Q: What does GGA-PBEsol give for ordered SrTe<sub>0.75</sub>Se<sub>0.25</sub> (Pm-3m)?
A: The volume is 34.7 Å³ per atom.

Task: estimate the r²SCAN result for MoSi<sub>2</sub>N<sub>4</sub> (P6<sub>3</sub>/mmc).
Answer: magnetic moment 0.00 μB per atom

Q: What does PBE+D3(BJ) give for a sheet of ordered GaSe<sub>0.5</sub>S<sub>0.5</sub> (P-3m1) (1-layer slab)?
A: The cleavage energy is 0.30 J/m².

Task: estimate the r²SCAN result for Ba2AuTaO6 (I4/mmm).
Answer: formation energy -2.47 eV per atom

Task: estimate the DFT-LDA result for galena (PbS) (Fm-3m).
Answer: bulk modulus 65 GPa
Measurements on it find a bulk modulus of 58.6 GPa (galena, 298 K, adiabatic, from single-crystal constants).

Q: What does HSE06 with spin-orbit coupling give for ordered AgBr<sub>0.5</sub>Cl<sub>0.5</sub> (R-3m)?
A: The calculated band gap is 2.05 eV.

Task: estimate the r²SCAN result for Pd5GaBi (P4/mmm).
Answer: calculated band gap 0.00 eV

Q: What does r2SCAN+rVV10 give for Ba<sub>2</sub>Co<sub>2</sub>As<sub>2</sub>Cl (I4/mmm) (remark: the magnetic order is undecided)?
A: The largest atomic moment is 1.11 μB, the magnetisation is 0.00 T, the size of the spin polarisation at Fermi level is 0.0 % and the lead of parallel spins over the best other order is -4 meV per magnetic atom.

Q: What does r2SCAN+U give for LiMnPd2O4 (Cccm)?
A: The density is 6.09 g/cm³.

Q: What does r²SCAN give for Ca<sub>3</sub>Cu<sub>4</sub> (R-3m)?
A: The formation energy is -0.09 eV per atom.

Task: estimate the vdW-DF3-opt2 result for Pb3GeBr8 (R-3m).
Answer: formation energy -0.80 eV per atom

Q: What does r2SCAN+U give for MnNbBO<sub>5</sub> (C2/c)?
A: The largest atomic moment is 4.12 μB, the magnetisation is 0.00 T and the lead of parallel spins over the best other order is -0.7 meV per magnetic atom.

Task: estimate the r2SCAN+rVV10 result for HgAl2Se4 (Fd-3m).
Answer: calculated least direct gap 1.00 eV

Task: estimate the r²SCAN result for β-tin Si (I4<sub>1</sub>/amd).
Answer: density of states within about 0.2 eV of the Fermi level 0.331 states/eV per atom, mean Fermi velocity 13.32 10⁵ m/s, Drude plasma energy (mean over directions) 10.62 eV, Drude plasma energy (in the basal plane) 10.47 eV, Drude plasma energy (along c) 10.93 eV and resistivity times mean free path, ρλ (mean over directions) 6.480 10⁻¹⁶ Ω m²

Q: What does GGA-PBE give for ThRuIn<sub>5</sub> (P4/mmm)?
A: The magnetic moment is 0.00 μB per atom.

Task: estimate the rev-vdW-DF2 result for BN (P-6m2) ((0001) biaxial strain, ε<sub>∥</sub> = +2%, ε<sub>⊥</sub> = 0).
Answer: lowest optical phonon at the zone centre (negative if imaginary) 53.65 cm⁻¹

Task: estimate the GGA-PBEsol result for MoTaW<sub>2</sub> (P4/mmm) (cell parameters taken from TiTaW<sub>2</sub>).
Answer: density of states within about 0.2 eV of the Fermi level 0.382 states/eV per atom and mean Fermi velocity 7.850 10⁵ m/s

Q: What does GGA-PBE give for LaPd2Zn (Cmcm)?
A: The formation energy is -0.72 eV per atom.

Task: estimate the r²SCAN result for Co<sub>2</sub>BeGe<sub>2</sub> (I4/mmm).
Answer: formation energy 0.12 eV per atom

Task: estimate the GW (G0W0@LDA) result for ordered In<sub>0.5</sub>Al<sub>0.5</sub>P (P-4m2) (-3.6% [100] uniaxial strain, lateral dimensions fixed).
Answer: calculated band gap 2.01 eV
When In0.5Al0.5P (alloy, F-43m) is measured, the smallest direct gap is 2.69 eV (film, 5 K).

Q: What does r2SCAN+rVV10 give for In<sub>2</sub>(CN<sub>2</sub>)<sub>3</sub> (C2/m)?
A: The magnetic moment is 0.00 μB per atom.

Q: What does HSE give for CaOsH<sub>8</sub> (P422)?
A: The calculated least direct gap is 3.12 eV.

Q: What does HSE06@PBE give for MgCdZn2S4 (Amm2)?
A: The calculated band gap is 2.92 eV.

Q: What does HSE give for MoTe4Br (P-1)?
A: The calculated band gap is 1.25 eV.

Task: estimate the PBEsol, from the optical spectrum result for BaBeP (P-6m2) (wavelength: 800, thickness: 10).
Answer: plasma energy of the free electrons 4.01 eV

Q: What does HSE give for RbCaCl<sub>3</sub> (R-3)?
A: The calculated band gap is 6.82 eV.

Q: What does r2SCAN+rVV10 give for Th(PO2F2)(PO4) (P21/c)?
A: The shear modulus is 26 GPa and the Young's modulus is 63 GPa.

Q: What does AM05 give for 3R-CaGe<sub>2</sub> (R-3m)?
A: The volume is 23.6 Å³ per atom.

Q: What does r²SCAN give for Rb<sub>2</sub>LiAlF<sub>6</sub> (Fm-3m)?
A: The volume is 13.2 Å³ per atom.

Q: What does r²SCAN give for LaCoSi3 (I4mm)?
A: The phonon-limited resistivity at 300 K is 27.6 μΩ cm.

Task: estimate the DFT-LDA result for Fe5Si3 (P63/mcm) (-2.4% biaxial strain in the (0001) plane).
Answer: calculated band gap 0.00 eV
Experimentally, unstrained Fe5Si3 (P63/mcm) has a band gap of 0 eV (metallic, no gap).

Task: estimate the r²SCAN result for BaP<sub>2</sub>O<sub>3</sub>N<sub>2</sub> (Pmn2<sub>1</sub>).
Answer: density 3.88 g/cm³, energy above competing phases 29 meV/atom and cohesive energy 5.40 eV/atom